* hexagonal RhMnAs in #189: r²SCAN vibrational free energy (50 K) 29 meV/atom, vibrational free energy (100 K) 25 meV/atom, vibrational free energy (200 K) 5 meV/atom, vibrational free energy (298 K) -26 meV/atom, vibrational free energy (600 K) -164 meV/atom, vibrational free energy (1000 K) -406 meV/atom
* C6H4BrNO in P21, at 4 GPa: HSE06+D3 calculated smallest direct gap 2.481 eV
* MnP2O8 in C2/c: r2SCAN+U mean Bader basin volume (Mn) 6.4 Å³, mean Bader basin volume (P) 2.8 Å³, mean Bader basin volume (O) 14.7 Å³
* orthorhombic CrNdS$_3$ in #62: r²SCAN electrons per atom (filled shells, Nd 5d) 1.8, electrons per atom (filled shells, Cr 3d) 4.7, band centre from the valence band top (filled shells, Cr 3d) -2.53 eV, electrons per atom (filled shells, S 3p) 4.7, band centre from the valence band top (filled shells, S 3p) -3.20 eV
* orthorhombic NiPrGe$_3$ in #65: r²SCAN resistivity at 300 K (a) 23 μΩ cm, resistivity at 300 K (b) 91 μΩ cm, resistivity at 300 K (c) 26 μΩ cm
* Mg2Si2PSb3 in C2: GGA-PBEsol (remark: doubtful) mean electronic relative permittivity 12.58, long-wavelength refractive index (mean over directions) 3.547
* monoclinic (NH$_4$)$_2$CdNi(SCN)$_6$ in #14: r2SCAN+rVV10 field gradient Vzz (Cd) 1.49 ×10²¹ V/m², field gradient's asymmetry (Cd) 0.71, field gradient Vzz (Ni) 1.07 ×10²¹ V/m², field gradient's asymmetry (Ni) 0.73, quadrupole coupling size (Ni) 4.17 MHz, highest NQR line (Ni) 2.26 MHz
* Mg14NiCrO16 in Pmmm: r2SCAN+U shifted to the HSE06 gap calculated onset above band gap 0.06 eV, onset of direct absorption at 10 per μm 2.56 eV, direct absorption at 589 nm 0.00 per μm, efficiency of an ideal solar cell 0.5 μm thick by direct absorption 9.9 %
* triclinic AlGa$_7$O$_{12}$ in #2, Pm substituting for Ga, site 2i at 0.28 0.04 0.04, in the growth that favours it most: r2SCAN with HSE06 band edges formation energy with Fermi level in mid gap 2.04 eV
* monoclinic PuHoNa$_2$Te$_4$ in #10: r2SCAN+rVV10 volume 31.6 Å³/atom
* tetragonal Zn$_4$CdSe$_4$Te(100) slab in #119, 8.2 Å film: r²SCAN surface electron affinity 3.75 eV
* SrYO(BO3) in Pnma, holes: HSE06+SOC highest power factor over relaxation time (300 K) 10 ×10¹⁰ W/(m K² s), highest power factor over relaxation time (600 K) 15 ×10¹⁰ W/(m K² s)
* Ca2InNbO6 in P21/c: r²SCAN vibrational free energy (50 K) 61 meV/atom, vibrational free energy (100 K) 60 meV/atom, vibrational free energy (200 K) 50 meV/atom, vibrational free energy (298 K) 33 meV/atom, vibrational free energy (600 K) -56 meV/atom, vibrational free energy (1000 K) -231 meV/atom
* cubic Cu$_6$TlO$_8$I in #225: r²SCAN field gradient Vzz (Tl) 0.00 ×10²¹ V/m², field gradient Vzz (Cu) -6.84 ×10²¹ V/m², field gradient's asymmetry (Cu) 0.14, quadrupole coupling size (Cu) 36.4 MHz, highest NQR line (Cu) 18.3 MHz, field gradient Vzz (I) 0.00 ×10²¹ V/m²
* orthorhombic perovskite lanthanum gallate: GGA-PBEsol static permittivity 27.1; vs measured: static permittivity 25 (distorted perovskite)
* orthorhombic Ga$_9$Fe$_4$Y$_{11}$ in #65: r²SCAN nearest neighbours (Fe–Ga) 2.79 Å, nearest neighbours (Y–Fe) 2.79 Å, nearest neighbours (Y–Ga) 3.03 Å
* cubic AlIr$_2$Nb in #225: PET-MAD-S 1.6 (machine-learned potential) lowest optical phonon at the zone centre (negative if imaginary) -66.07 cm⁻¹
* trigonal lithium hexafluorogermanate in #162: optB86b-vdW energy of formation -2.83 eV/atom
* rhombohedral Y$_4$EuS$_5$ in #166: r²SCAN energy of formation -2.31 eV/atom
* monoclinic Eu$_2$CN$_2$Cl$_2$ in #12: r2SCAN shifted to the HSE06 gap refractive index at long wavelengths 1.89, electronic permittivity 3.58, refractive index at 589 nm 1.96, birefringence at long wavelengths 0.212, birefringence at 589 nm 0.226, Abbe number 14
* orthorhombic Mn$_3$B$_4$ in #71: r2SCAN+D4 spin moment of Mn 2.42 μB; vs measured: ordered moment 2.92 μB (for Mn, the larger of two Mn sites' saturated moments, by neutron diffraction)
* hexagonal Sn$_3$AlTi$_5$ in #193: r²SCAN states at the Fermi level per eV per atom of its element (Ti 3d) 0.94, states at the Fermi level per eV per atom of its element (Al 3p) 0.23, states at the Fermi level per eV per atom of its element (Sn 5s) 0.010, states at the Fermi level per eV per atom of its element (Sn 5p) 0.093
* Sr3(BO3)2 in R-3c: r2SCAN+U ΔSCF, scaled to measurement estimated energy of Ce³⁺'s lowest 4f-5d absorption 3.43 eV
* triclinic PdAc$_3$O$_6$ in #2: r²SCAN electron density of states mass 11 m_e, effective density of conduction states at 300 K 9e+20 per cm³, distance to the next conduction band of its spin 1.91 eV, hole mass 5.9 m_e, hole density of states mass 5.7 m_e, effective density of valence states at 300 K 3.4e+20 per cm³
* tetragonal TiAg$_2$MgSe$_4$ in #82: GGA-PBEsol energy of formation -0.66 eV/atom
* hexagonal Ir$_3$Tm$_5$ in #193: r²SCAN mean interband ε2 from 800 to 2500 nm 41
* Nb$_{3.667}$V$_{1.333}$Se$_4$ in #87, disordered solid solution: r²SCAN mixing energy 37.3 meV/atom, interaction parameter 0.343 eV per shared site, net spin moment 0.00 μB/atom, density 7.13 g/cm³, volume above Vegard's law -0.5 %
* monoclinic PuTl$_5$Te$_4$ in #12: r2SCAN+rVV10 distance to the next valence band of its spin 0.00 eV
* tetragonal V$_2$YGdO$_8$ in #119, at 600 K: r²SCAN frequency below which heat is carried (50%) 68 cm-1, frequency below which heat is carried (90%) 265 cm-1
* rhombohedral CdMgSe$_2$ in #160: r2SCAN+rVV10 electron density of states mass 0.16 m_e, effective density of conduction states at 300 K 1.6e+18 per cm³, distance to the next conduction band 1.90 eV, hole mass 0.83 m_e, hole density of states mass 2.0 m_e, effective density of valence states at 300 K 7.1e+19 per cm³
* Rh(110)/monolayer WSe$_2$: r2SCAN+rVV10 unrelaxed work of separation 1.36 J/m², spacing 2.29 Å, work function of the contact 4.54 eV
* Pt5ZnAs in P4/mmm: r²SCAN volume 15.7 Å³/atom